Calculated properties

[r²SCAN] AlPt/a-ZrO2 (remark: a learned potential made the glass): work function of the parted electrode = 4.379 eV, unrelaxed work of separation = 2.143 J/m²
[r2SCAN+D3(BJ)] ZrP2O6F2 (P-3m1): mean electron mass = 1.12 m_e
[LDA] hexagonal MnPtGa: lattice constant a = 4.249 Å, lattice constant c = 5.255 Å; vs experimental value: a = 4.331, c = 5.574 Å (300 K, neutron powder diffraction)
[RPA@r2SCAN] PoCl2 (P4/mmm), started as P4/mmm: energy of formation = -0.21 eV/atom
[r2SCAN+rVV10] ZTO glass (Sn:Zn = 67:33) (remark: a learned potential made the glass; this method failed its lab check; its conductivities tend to be low): Allen-Feldman thermal conductivity at 300 K = 0.792 W/(m K), thermal diffusivity at 300 K = 0.314 mm²/s
[optB88-vdW] Ti4AsN2S (P-6m2): density of states within about 0.2 eV of the Fermi level = 0.365 states/eV per atom
[MACE-MPA-0 (machine-learned potential)] SrLi2SiTe4 (I-42m), +0.8% biaxial strain in the (001) plane: lowest optical phonon at the zone centre (negative if imaginary) = 38.17 cm⁻¹
[revPBE] manganese(II) metasilicate (MnSiO3) (P21/c): elastic constant C33 = 126 GPa, elastic constant C44 = 31.9 GPa, elastic constant C66 = 15.7 GPa